First-principles data

formula	space group	case	experiment	theory	remark	result
Pt₃Au₅	No. 65	-	-	DFT (r2SCAN)	-	formation enthalpy 0.1 eV per atom
Ca₂HgI₄	No. 166	-	-	DFT (LDA)	doubtful: it includes the strain energy of another functional's geometry	formation enthalpy -1.6 eV per atom
CuAl₂Cr₃Se₈	No. 160	-	-	r²SCAN shifted to the HSE06 gap	-	computed absorption onset relative to the band gap 0.29 eV; photon energy hν at the 10 per micron onset of direct absorption 1.98 eV; direct absorption coefficient at 589 nm 13 per μm; photovoltaic efficiency limit of a 0.5 μm film from direct optical transitions 22.2 %
zinc selenide (ZnSe)	-	uniaxially strained by +3% along [001]	unstrained ZnSe (cubic, F-43m): band gap 2.6 eV	evGW0@PBEsol	-	computed minimum direct band gap 2.419 eV
Ni₄IrCu₉Ga₂	No. 65	-	-	r²SCAN+rVV10	-	V/N 12 Å³ per atom
1T-HfSe2	P-3m1	-	-	r²SCAN+D3(BJ)	-	lowest zone-center optical phonon frequency (negative if imaginary) 106.6 cm⁻¹
AgBi₅Se₈	No. 216	-	-	hybrid DFT (HSE06)	-	computed minimum direct energy gap 1.80 eV; computed E_g (with SOC) 1.08 eV; computed direct band gap with SOC 1.17 eV
YPdP	No. 216	-	-	DFT (LDA)	-	lowest zone-center optical phonon frequency (negative if imaginary) 192.6 cm⁻¹
HfZrPd₃Ag	No. 44	-	-	DFT-PBEsol	-	V/N 17 Å³ per atom
Cr₂VMoO₆	No. 146	-	-	r²SCAN+U	-	rms displacement of Cr along c at 298 K 0.057 Å; square root of the mean-square displacement (MSD) of Cr along an axis normal to c at 298 K 0.055 Å; rms displacement of V along c at 298 K 0.058 Å; square root of the mean-square displacement (MSD) of V along an axis normal to c at 298 K 0.057 Å; rms displacement of Mo along c at 298 K 0.056 Å; square root of the mean-square displacement (MSD) of Mo along an axis normal to c at 298 K 0.054 Å
GeBi2Te4	R-3m	-3.6% uniaxial strain along [1-100], other dimensions held	unstrained GeBi2Te4 (R-3m): highest zone-centre phonon 152 cm⁻¹ (single crystal, 300 K, Raman scattering)	rVV10	without LO-TO splitting	highest Γ-point phonon frequency 147 cm⁻¹
Ni₉CuGa₂	No. 123	-	-	DFT (r2SCAN)	-	ε_2 at 3 eV excluding the intraband (Drude) term 8.9; ε_2 at 5 eV excluding the intraband (Drude) term 7.5
BNH₅Br	No. 36	fixed BNH₅Cl cell	-	HSE06+D3	-	computed band gap 6.6 eV
C12H14N2O4SZn	P-1	-	-	r²SCAN+rVV10	-	hole effective mass along a 4.5 m_0
AsN4S4F5	P21/m	-	-	r²SCAN+rVV10	-	V/N 15 Å³ per atom
TiTa₅W₂	No. 139	-	-	DFT (r2SCAN)	-	orbital-resolved DOS at E_F for Ti 3d (eV⁻¹ per Ti atom) 1.74; orbital-resolved DOS at E_F for Ta 5d (eV⁻¹ per Ta atom) 0.91; orbital-resolved DOS at E_F for W 5d (eV⁻¹ per W atom) 0.87